DFT results

Calculations on Ge2InTe3Y6 (space group C2/m) with r2SCAN+rVV10 yield a reflectance (450 nm) of 34 %, a reflectance (550 nm) of 33 %, a reflectance (633 nm) of 35 % and a reflectance (650 nm) of 35 %.

Calculations on the BiS2(10-1) (C2/m)/SrHfO3(010) (Pnma) interface with r2SCAN+rVV10 yield a work of separation of 0.91 J/m², a shortest distance across of 2.24 Å and an interface dipole of 1.27 eV.

Calculations on N4Sc3Zr (space group Cmmm) with r²SCAN yield a plasma energy of 5.1 eV, a root mean square Fermi speed of 0.87 ×10⁶ m/s, a coupling weighted logarithmic mean phonon energy of 47 meV, a coupling weighted root mean square phonon energy of 52 meV, a lambda times mean square phonon energy of 780 meV² and a phonon energy below which half of lambda lies of 57 meV.

Calculations on As on S's site in InSiS3 (space group C2/m) (site 4i at 0.43 0 0.74) with r2SCAN+rVV10 with HSE06 band edges yield a transition level above valence band (+3/+1) of 0.12 eV, a transition level below conduction band (+3/+1) of 2.17 eV, a transition level above valence band (+1/0) of 0.70 eV, a transition level below conduction band (+1/0) of 1.58 eV, a transition level above valence band (0/-1) of 0.86 eV and a transition level below conduction band (0/-1) of 1.42 eV.

With r2SCAN+rVV10, we obtain for the (110) facet of InNiPdY (space group F-43m) (7.0 Å thick layer) a density of states within about 0.2 eV of the Fermi level of 0.631 states/eV per atom.

With r2SCAN+rVV10, we obtain for As2STe2 (space group P-1) a nearest neighbours (As–S) of 2.25 Å and a nearest neighbours (As–Te) of 2.63 Å.

With r²SCAN, we obtain for the (001) facet of AsGaPd5 (space group P4/mmm) (top layer As, then 2 Pd and, on the other side, top layer 2 Pd, then PdGa) a mean surface energy of 1.47 J/m² and a mean tensile surface stress averaged over directions of 1.1 N/m.

Calculations on Ag7AuCd4S16Si4 (space group I-4) with r²SCAN yield a volume of 22.2 Å³ per atom.

Calculations on AlFe2GaH12K2 (space group C2) (+1.5% (001) biaxial strain) with r²SCAN yield a longest distance from Al to its first shell of neighbours of 1.801 Å and a strain normal to the (001) plane of -1.037 %.

Calculations on CuSiV2 (space group P4/mmm) (using the V2CuAl cell parameters) with rMS-RPBEl yield a density of states within about 0.2 eV of the Fermi level of 0.519 states/eV per atom.

Calculations on D022 Pd3V (-1% (001) biaxial strain) with MACE-MPA-0 (machine-learned potential) yield a volume of 14.7 Å³ per atom. As measured, unstrained Pd3V (I4/mmm) has a volume of 14.34 Å³/atom (diffraction).

With r2SCAN shifted to the HSE06 gap, we obtain for CsCuF6Hg (space group Imma) a calculated onset above band gap of 0.33 eV, an onset of direct absorption at 10 per μm of 3.41 eV, a direct absorption at 589 nm of 0.00 per μm and an efficiency of an ideal solar cell 0.5 μm thick by direct absorption of 4.5 %.

Calculations on Ba2O6PuSr (space group P2_1/c) with r²SCAN yield a sizes of spin moments (with spin-orbit coupling, Pu) of 1.86 μB.

With LDA, we obtain for Li3PSe4 (space group Pmn21) (at 6 GPa) a calculated smallest direct gap of 1.852 eV.

Calculations on Nb2CuZn (space group P4/mmm) with r²SCAN yield a reflectance (450 nm) of 56 %, a reflectance (550 nm) of 49 %, a reflectance (633 nm) of 50 % and a reflectance (650 nm) of 50 %.

With r2SCAN+rVV10, we obtain for Au2BaSbSn (space group I-4m2) (remark: metallic, and in good metals electrons carry most of the heat) a bulk over shear modulus of 3.35, a longitudinal sound speed of 3.16 km/s, a transverse sound speed of 1.46 km/s, a mean sound speed of 1.65 km/s, a Debye temperature of 165 K and a minimum lattice thermal conductivity of 0.38 W/(m K).

With r²SCAN, we obtain for O6PmPtRa2 (space group Fm-3m) a nearest neighbours (Pt–O) of 1.99 Å, a nearest neighbours (Pm–O) of 2.30 Å and a nearest neighbours (Ra–O) of 3.03 Å.

Calculations on Ba3H9Li2Na (space group P-3m1) with r²SCAN yield a rms displacement along one axis at 0 K (Na) of 0.061 Å, a rms displacement along one axis at 0 K (Li) of 0.087 Å, a rms displacement along one axis at 0 K (Ba) of 0.040 Å and a rms displacement along one axis at 0 K (H) of 0.156 Å.

With r2SCAN+rVV10, we obtain for Mn2SSe3 (space group Pm) a rms displacement at 298 K (S, a) of 0.093 Å, a rms displacement at 298 K (S, b) of 0.090 Å and a rms displacement at 298 K (S, c) of 0.110 Å.

Calculations on In4Sr (space group I4/mmm) with r²SCAN (remark: without LO-TO splitting) yield a top optical phonon of 177 cm⁻¹.

With r2SCAN+rVV10, we obtain for Ba3PSb (space group Cmmm) a bulk modulus of 29 GPa.

With r2SCAN+U+rVV10 shifted to the HSE06 gap, we obtain for TlMoOI4 (space group C2) a refractive index at 589 nm (at 8° from a) of 2.89, a refractive index at 589 nm (nearly perpendicular to the ab plane) of 3.08 and a refractive index at 589 nm (along b) of 3.35.

With MACE-MPA-0 (machine-learned potential), we obtain for InGa2AsSb2 (space group P3m1) (remark: without LO-TO splitting) a top optical phonon of 208 cm⁻¹.

With r²SCAN, we obtain for the (01-12) facet of OZr4 (space group R-3) (top layer half a layer of Zr, then 2 Zr and O) a work function of 3.12 eV.